We ran DFT-r2SCAN on InMg2Sr8 (Imm2, #44) and found that its formation enthalpy is -0.11 eV atom⁻¹. When the (100) surface of PbLa3Sb4Se4S8 (P1) is calculated with RPBE, the RPBE molecular adsorption energy of H2O is -0.48 eV. When beta-Si3N4 (P63/m) (-2.25% uniaxial strain along [11-20]) is calculated with DFT-PBEsol, the lowest optical-branch frequency at the BZ center (negative for an imaginary mode) is 164.8 cm^-1, the mean clamped-ion dielectric constant is 4.312 and the n∞ (orientational average) is 2.076. Experimentally, Si3N4 (β, P63/m) has a refractive index of 2.05 (at 589 nm, least principal value, depends strongly on additives or impurities). Experimentally, unstrained Si3N4 (P63/m) has an electronic permittivity of 4. When AuCu4Sc5 (P4/mmm, #123) is calculated with DFT-r2SCAN, the modulus of elasticity in shear is 44.6 GPa, the Young modulus is 116 GPa, the Poisson's ratio is 0.31, the crystallographic density Dx is 6.43 g/cc, the bulk modulus −V(∂P/∂V) is 99.6 GPa and the universal anisotropy is 0.23. We ran DFT-PBEsol on stannite-type Cu2GeHgS4 (-1.5% strain applied along the [110] axis) and found that its lowest optical-branch frequency at the BZ center (negative for an imaginary mode) is 43.78 cm^-1. When rocksalt tin telluride (Fm-3m, #225) is calculated with MS2, the compression modulus is 44 GPa. Experimentally, SnTe (Fm-3m) has a bulk modulus of 44.7 GPa (cubic, single crystal, 150 K, from single-crystal elastic constants). When beta-triniobium octabromide is calculated with MS2 (remark: in its own antiferromagnetic order), the net magnetic moment μ is 0.00 μB/atom. When CaGe2NiO6 (P21/c, #14) is calculated with r2SCAN+U, the Vzz(Ca) is -3.66 ×10²¹ V/m², the ηQ(Ca) is 0.12, the absolute value of the nuclear quadrupole coupling constant of calcium is 3.62 MHz, the highest-frequency Ca NQR line is 0.774 MHz, the Vzz(Ni) is 4.27 ×10²¹ V/m² and the ηQ(Ni) is 0.65. We ran DFT-HSE06 on CaMg3GeN4 (Cm) and found that its theoretical E_gap is 2.32 eV. We ran DFT-r2SCAN on AsCaIr (Cmcm, #63) and found that its formation enthalpy is -0.85 eV atom⁻¹. We ran r2SCAN+rVV10 on amorphous Ge0.05Sb0.39Se0.56 (remark: a learned potential made the glass) and found that its mean Born effective charge (BEC) on germanium atoms is 2.56 e, its mean Born effective charge (BEC) on antimony atoms is 2.68 e and its mean Born effective charge (BEC) on selenium atoms is -2.08 e. When P63/mmc CuScO2(10-10) on I4/mmm Bi2O2Se(101) is calculated with r2SCAN+rVV10, the work of separation W_sep is 0.431 J/m2, the shortest interfacial contact distance is 2.27 angstrom and the interfacial dipole is 0.270 eV. We ran DFT-r2SCAN on Ti4VN4 (I4/m) and found that its DOS(EF) is 0.35 per eV per atom. We ran r2SCAN+rVV10 on amorphous Hf50Y39Si11 oxynitride with 13% N (remark: a learned potential made the glass) and found that its Cahill-Pohl minimum thermal conductivity at room temperature is 0.94 W m-1 K-1, its Cahill minimum lattice thermal conductivity κ_min at high temperature is 1.1 W m-1 K-1, its longitudinal sound velocity vl is 5.11 km s⁻¹ and its transverse acoustic velocity is 2.70 km s⁻¹. We ran DFT-r2SCAN on Rh2PtGe (Cmcm) and found that its plasma energy is 4.57 eV, its RMS Fermi velocity is 3.88 ×10⁵ m/s, its resistivity–mean free path product (ρλ) is 9.96 ×10⁻¹⁶ Ω m², its minimum unscreened plasma frequency is 2.99 eV, its plasma frequency along the direction where it is highest is 5.97 eV and its ρ0λ along the best axis is 5.87 ×10⁻¹⁶ Ω m². We ran DFT-r2SCAN on the (111) surface of Tb2ZnS4 (Pnma) and found that its E_surf is 0.71 J/m2. We ran DFT-r2SCAN on GePd5Si (P4/mmm, #123) and found that its mean atoms-in-molecules (AIM) charge on Pd is -0.29 e, its mean atoms-in-molecules (AIM) charge on Ge is 0.45 e and its mean atoms-in-molecules (AIM) charge on Si is 1.00 e. We ran DFT-r2SCAN on copper germanium selenide (Cmc21, #36) and found that its bulk modulus −V(∂P/∂V) is 66.8 GPa. When electron transport in lead bromochloride (Pnma, #62) is calculated with HSE06+SOC, the thermoelectric power (TEP) at room temperature with doping of 1e+18 per cubic centimetre is -660 μV K⁻¹, the thermoelectric power (TEP) at room temperature with doping of 1e+19 per cubic centimetre is -462 μV K⁻¹, the thermoelectric power (TEP) at room temperature with doping of 1e+20 per cubic centimetre is -269 μV K⁻¹ and the thermoelectric power (TEP) at room temperature with doping of 1e+21 per cubic centimetre is -102 μV K⁻¹. When Cr deposited on InAlP2(001) is calculated with DFT-r2SCAN, the interface energy is 1.04 J/m2. When pyrochlore neodymium dititanate is calculated with r2SCAN+U (remark: 4f levels left out), the theoretical smallest direct gap is 3.45 eV. We ran DFT-HSE06 on a random alloy of Sc0.75In0.25NbO4 (P2/c) and found that its theoretical E_gap is 5.11 eV. We ran r2SCAN+rVV10 on neutral Va_V (4-fold site) in Al2Mn2V3 (R-3m, #166) (28-site supercell) (remark: doubtful) and found that its near-Fermi-level density of states (DOS, window half-width ≈ 0.4 eV) is 0.586 states/eV per atom and its highest spin magnetic moment among all atomic sites is 3.293 Bohr magnetons. We ran DFT-r2SCAN on CuNi3O4 (Cmmm, #65) and found that its TCW is -372 K. We ran r2SCAN+SOC on electron transport in CeHf3O8 (P1, #1) (remark: The electrons are so heavy that they may hop rather than move in bands, which the calculation assumes) and found that its thermoelectric power (TEP) at 600 K with doping of 1e+18 per cubic centimetre is -850 μV K⁻¹, its thermoelectric power (TEP) at 600 K with doping of 1e+19 per cubic centimetre is -651 μV K⁻¹, its thermoelectric power (TEP) at 600 K with doping of 1e+20 per cubic centimetre is -453 μV K⁻¹ and its thermoelectric power (TEP) at 600 K with doping of 1e+21 per cubic centimetre is -253 μV K⁻¹. When GdP2Ru2 (I4/mmm, #139) is calculated with DFT-r2SCAN, the plasma energy is 3.58 eV, the RMS Fermi velocity is 5.13 ×10⁵ m/s, the resistivity–mean free path product (ρλ) is 21.2 ×10⁻¹⁶ Ω m², the minimum unscreened plasma frequency is 3.31 eV, the plasma frequency along the direction where it is highest is 4.08 eV and the ρ0λ along the best axis is 17.2 ×10⁻¹⁶ Ω m². When HT-lithium cobalt oxide is calculated with r2SCAN0, the theoretical E_gap is 5.76 eV. When gold(III) chloride (P21/c, #14) (-1% (001) biaxial strain) is calculated with HSE06+D3, the maximum first-shell Au–neighbour separation r_max is 2.345 angstrom. When Cu3O6Rh (R3, #146) is calculated with r2SCAN shifted to the HSE06 gap, the real part of the refractive index at 589 nm with the electric field perpendicular to c is 3.90 and the refractive index at 589 nm for light polarized along c is 3.13. When ScRuCu2 (P4/mmm) is calculated with DFT-r2SCAN (remark: metallic, and in good metals electrons carry most of the heat), the B/G is 2.90, the longitudinal sound velocity is 5.18 km s⁻¹, the shear wave velocity is 2.52 km s⁻¹, the vm is 2.83 km s⁻¹, the characteristic Debye temperature Θ is 350 K and the lower limit of lattice thermal conductivity is 0.98 W m-1 K-1. We ran DFT-HSE06 on the Ba 3d5/2 XPS peak of orthorhombic antiperovskite Ba3GeO and found that its binding energy relative to the valence band maximum is 775.95 eV. When NZnZr3 (Cmcm, #63) is calculated with DFT-PBEsol, the compression modulus is 143 GPa.